Formula, Space group, System, Functional, Remark, Result, experiment
C10H6N2O4Se2, P21/c, -, r²SCAN+rVV10, -, density-of-states mass of conduction electrons 11 m_e; N_c at 300 K 8.6e+20 cm⁻³; energy separation to the next conduction band 0.00 eV; m_h 10 m_e; hole density-of-states effective mass 15 m_e; VB effective density of states at 300 K 1.4e+21 cm⁻³, -
monoclinic PdSeO3, #11, "O 1s photoelectron line, reference: IrO2, in space group 136", DFT-r2SCAN, -, core-level binding energy referenced to the VBM 530.29 eV; core-level shift 0.29 eV; core-level binding energy shift due to initial-state effects -0.86 eV; final-state part of the XPS binding energy shift 1.15 eV, -
hexagonal ScPdPt, #194, -, DFT-r2SCAN, -, electric field gradient (EFG) V_zz at scandium nuclei 2.07 ×10²¹ V/m²; quadrupole asymmetry parameter for scandium 0.00; magnitude of C_Q(Sc) 11.0 MHz; maximum scandium nuclear quadrupole resonance (NQR) frequency 2.36 MHz; electric field gradient (EFG) V_zz at palladium nuclei 5.49 ×10²¹ V/m²; quadrupole asymmetry parameter for palladium 0.00, -
trigonal Ir2Ga3, #164, -, DFT-r2SCAN, -, E_form -0.42 eV atom⁻¹, -
orthorhombic Ca2Si, -, "boron incorporated on the silicon sublattice (B_{Si}), growth conditions most conducive to defect formation", r²SCAN with HSE06 band edges, -, formation energy ΔE_f with the Fermi level at the center of the bandgap 1.76 eV, -
chalcopyrite BeSnP2, -, holes in the valence band, HSE06+SOC, -, Seebeck coefficient at 900 K and a carrier concentration of 1e+18 cm⁻³ 650 μV/K; Seebeck coefficient at 900 K and a carrier concentration of 1e+19 cm⁻³ 453 μV/K; Seebeck coefficient at 900 K and a carrier concentration of 1e+20 cm⁻³ 264 μV/K; Seebeck coefficient at 900 K and a carrier concentration of 1e+21 cm⁻³ 109 μV/K, -
cubic ScFe22B6, #225, -, DFT-r2SCAN, -, mean Sc Bader volume 9.2 Å³; mean Fe Bader volume 11.1 Å³; mean B Bader volume 9.1 Å³, -
NaLiBe2F6, C2/c, -, DFT-r2SCAN, -, mean Bader effective charge Q_B of Na 0.90 e; mean Bader effective charge Q_B of Li 0.92 e; mean Bader effective charge Q_B of Be 1.79 e; mean Bader effective charge Q_B of F -0.90 e, -
cubic SrCaAgAs, #216, same cell size and shape as SrCaAgSb, DFT-HSE06, -, calculated bandgap energy 0.20 eV, -
monoclinic ScMoO4Cl, #12, -, r²SCAN+SOC, -, valence-band spin-splitting energy 0.00 meV; linear-in-k valence-band spin-splitting parameter 0.00 eV Å; conduction band spin-splitting energy 0.00 meV; spin-splitting coefficient α_CB 0.00 eV Å, -
Ca3(AsO4)2, R-3m, electrons, HSE06+SOC, -, (S²σ/τ)_max at T = 300 K 2.7 ×10¹⁰ W/(m K² s); (S²σ/τ)_max at T = 600 K 7.5 ×10¹⁰ W/(m K² s); (S²σ/τ)_max at T = 900 K 13 ×10¹⁰ W/(m K² s), -
tetragonal MgZrTi2N4, #123, -, "r²SCAN, for the best-conducting or the mean polarisation", -, energy of the lowest-lying plasmon mode for the most conducting or the mean polarization 1.85 eV, -
trigonal SnSe2(0001)/rhombohedral SnSb2Te4(0001) interface, -, -, r²SCAN+rVV10 with HSE06 band edges, -, valence band offset of SnSe2 with respect to SnSb2Te4 -1.13 eV; conduction band offset of SnSe2 with respect to SnSb2Te4 -0.0838 eV, -
PdTiF6, R-3, -, DFT-r2SCAN, -, energy above the convex hull 0.0 meV atom⁻¹; cohesive energy per atom 4.58 eV atom⁻¹; density 4.12 g cm⁻³, -
orthorhombic Sc3RuPt2Ge3, #38, -, DFT-r2SCAN, -, elastic modulus c11 227 GPa; elastic modulus c12 120 GPa; elastic modulus c13 110 GPa; elastic modulus c22 256 GPa; elastic modulus c23 105 GPa; elastic modulus c33 264 GPa, -
cubic ZrCu4Ag, #216, -, DFT-r2SCAN, -, superconducting energy gap 0.16 meV; relative spread of the superconducting gap 39 %; London penetration depth λ_L 57 nm; ξ 340 nm; electronic specific heat coefficient γ including electron-phonon enhancement 13 mJ/(K² mol of formula units); spin-summed density of states at the Fermi energy 0.63 per eV per atom, -
monoclinic Mg8Pd2Ga, #8, -, DFT-r2SCAN, -, Im ε_inter at ħω = 3 eV 7.0; Im ε_inter at ħω = 5 eV 2.6, -
tetragonal MgAg12Al3, #123, -, DFT-r2SCAN, -, R(450 nm) 55 %; R(550 nm) 78 %; R(633 nm) 77 %; R(650 nm) 78 %, -
tetragonal HgIn2Se4, #82, after r2SCAN+rVV10 structural relaxation, evGW0, -, calculated direct gap E_g^dir 1.73 eV, band gap = 1.45 eV
monoclinic La2PtGa, #11, -, DFT-r2SCAN, -, density of states at the Fermi level with spin-orbit coupling 0.78 per eV per atom, -
orthorhombic Hf2Cu2Sn, #65, -, DFT-r2SCAN, -, free-carrier plasma energy without interband screening 4.16 eV; minimum unscreened ħω_p over polarizations 3.56 eV; lowest bulk plasmon energy 16.14 eV; percentage of solar radiation absorbed by an opaque slab 45 %; luminous transmittance of a 10 nm thick film 23 %; energy width ΔE of the hyperbolic window 0.00 eV, -
SrLaSi4N7, P63mc, -, DFT-r2SCAN, -, mean Bader effective charge Q_B of Sr 1.58 e; mean Bader effective charge Q_B of La 2.05 e; mean Bader effective charge Q_B of Si 3.12 e; mean Bader effective charge Q_B of N -2.30 e, -
Pt(100)/monolayer InSe, -, -, r²SCAN+rVV10, -, rigid work of separation 1.30 J/m^2; vertical separation d_z at the interface 2.15 angstrom; work function Φ of the contact 5.81 eV; vacuum level shift on adding the 2D layer -1.07 eV, -
Rh3Te4, C2/m, -, DFT-r2SCAN, -, rms vibrational amplitude of Rh in the a direction at 298 K 0.087 angstrom; rms vibrational amplitude of Rh in the b direction at 298 K 0.092 angstrom; √⟨u_c²⟩ of Rh at 298 K 0.086 angstrom; rms vibrational amplitude of Te in the a direction at 298 K 0.088 angstrom; rms vibrational amplitude of Te in the b direction at 298 K 0.083 angstrom; √⟨u_c²⟩ of Te at 298 K 0.079 angstrom, -
NaPr2OsO6, P21/c, -, DFT-r2SCAN, -, elastic modulus c11 191 GPa; elastic modulus c12 101 GPa; elastic modulus c13 75.9 GPa; elastic modulus c22 193 GPa; elastic modulus c23 88.3 GPa; elastic modulus c33 196 GPa, -
cubic Ba2ScRuO6, #225, -, DFT-r2SCAN, "not the ground state; doubtful: differences from other cells or methods may come from unequal k-meshes, smearings or other settings", maximum atom-resolved spin moment 1.563 μ_B, "ordered moment = 2.04 μB (for Ru, 3 K, neutron powder diffraction)"
InGaP2, R3m, -, DFT-PBEsol, -, hole conductivity effective mass (directional harmonic mean) 0.211 m_e, -
Ga2O3, -, "Al migration by the interstitial mechanism, β-phase, charge +3", CCSD(T) embedded in RPA+, this method missed its lab check, migration energy along the [0 0 1] direction 0.75 eV, -
monoclinic ordered MgAl1.5Ga0.5Te4, #5, -, DFT-r2SCAN, -, E_form -0.68 eV atom⁻¹, -
cubic MgO, #225, sodium incorporated on the magnesium sublattice adjacent to boron incorporated on the magnesium sublattice (Na_{Mg}–B_{Mg}), DFT-HSE06, -, "binding energy of the complex for p-type limit, E_F = E_v (isolated defects minus complex) 0.87 eV; binding energy of the complex for E_F = E_v + E_g/2 (isolated defects minus complex) 0.83 eV; binding energy of the complex for neutral defects (isolated defects minus complex) 6.24 eV", -
BaGa4O7, Pmn21, "interstitial O, in the growth that favours it most", r²SCAN with HSE06 band edges, further charges may be stable, ΔE_f(q = +1) with the Fermi energy at the VBM 0.88 eV; ΔE_f(q = 0) with the Fermi energy at the VBM 2.58 eV; ΔE_f(q = -1) with the Fermi energy at the VBM 5.34 eV; ΔE_f(q = -2) with the Fermi energy at the VBM 7.51 eV, -
rhombohedral Au6In, #148, -, DFT-r2SCAN, -, worst-axis ρ_0λ 9.75 ×10⁻¹⁶ Ω m², -